Within r2SCAN meta-GGA, Ba$_{2}$CaTeO$_{6}$ (space group Fm-3m) is found to have a gap slope with pressure of 75.4 meV/GPa, a calculated gap slope with log volume of -8.88 eV, a calculated least direct gap slope with log volume of -8.88 eV and a hydrostatic bulk modulus of 118 GPa.
SrYAuSe$_{2}$S (space group Cmcm) was studied in r2SCAN meta-GGA, where its gap slope with pressure equals 12.4 meV/GPa, its calculated gap slope with log volume equals -0.70 eV, its calculated least direct gap slope with log volume equals -0.70 eV and its hydrostatic bulk modulus equals 56.5 GPa.
AgSnF$_{5}$ (space group C2/c) was studied in r2SCAN meta-GGA, where its gap slope with pressure equals 188 meV/GPa, its calculated gap slope with log volume equals -1.40 eV, its calculated least direct gap slope with log volume equals -1.40 eV and its hydrostatic bulk modulus equals 7.4 GPa.
Within r2SCAN meta-GGA, TaNb$_{3}$(PO$_{4}$)$_{6}$ (space group R3) is found to have a gap slope with pressure of 15.7 meV/GPa, a calculated gap slope with log volume of -1.03 eV, a calculated least direct gap slope with log volume of -0.91 eV, a log moment slope with log volume of 0.06 and a hydrostatic bulk modulus of 65.9 GPa.
Within r2SCAN+rVV10, C$_{14}$H$_{28}$N$_{4}$O$_{18}$S$_{2}$V$_{2}$ (space group P-1) is found to have a gap slope with pressure of -20.4 meV/GPa, a calculated gap slope with log volume of 0.46 eV, a calculated least direct gap slope with log volume of 0.45 eV and a hydrostatic bulk modulus of 22.7 GPa.
magnesium antimonide (space group R-3c) was studied in r2SCAN+rVV10, where its gap slope with pressure equals -121 meV/GPa, its calculated gap slope with log volume equals 4.50 eV, its calculated least direct gap slope with log volume equals 4.50 eV and its hydrostatic bulk modulus equals 37.0 GPa. Experiment gives Mg3Sb2 (P-3m1) a bulk modulus of 36.4 GPa (resonant ultrasound spectroscopy).
Within r2SCAN+rVV10, C$_{9}$H$_{8}$MnO$_{8}$ (space group P-1) is found to have a gap slope with pressure of -121 meV/GPa, a calculated gap slope with log volume of 3.93 eV, a calculated least direct gap slope with log volume of 3.93 eV, a log moment slope with log volume of 0.00 and a hydrostatic bulk modulus of 32.5 GPa.
GaSiF5 (space group Immm) was studied in r2SCAN meta-GGA, where its gap slope with pressure equals -25.1 meV/GPa, its calculated gap slope with log volume equals 0.96 eV, its calculated least direct gap slope with log volume equals 0.82 eV and its hydrostatic bulk modulus equals 38.1 GPa.
Within r2SCAN+U, ferrous hydroxychloride (space group C2/m) is found to have a gap slope with pressure of 33.6 meV/GPa, a calculated gap slope with log volume of -1.72 eV, a calculated least direct gap slope with log volume of -1.62 eV, a log moment slope with log volume of 0.04 and a hydrostatic bulk modulus of 51.1 GPa.
C4H12Cl2FeO4 (space group P21/c) was studied in r2SCAN+rVV10, where its gap slope with pressure equals 28.1 meV/GPa, its calculated gap slope with log volume equals -0.42 eV, its calculated least direct gap slope with log volume equals -0.39 eV, its log moment slope with log volume equals -0.01 and its hydrostatic bulk modulus equals 14.9 GPa.
Y$_{2}$ScCrS$_{6}$ (space group P2$_{1}$/c) was studied in r2SCAN meta-GGA, where its gap slope with pressure equals -1.7 meV/GPa, its calculated gap slope with log volume equals 0.14 eV, its calculated least direct gap slope with log volume equals 0.14 eV, its log moment slope with log volume equals 0.29 and its hydrostatic bulk modulus equals 84.5 GPa.
Mg2NiO4 (space group Imma) was studied in r2SCAN+U, where its gap slope with pressure equals -0.1 meV/GPa, its calculated gap slope with log volume equals 0.02 eV, its calculated least direct gap slope with log volume equals -0.67 eV and its hydrostatic bulk modulus equals 160 GPa.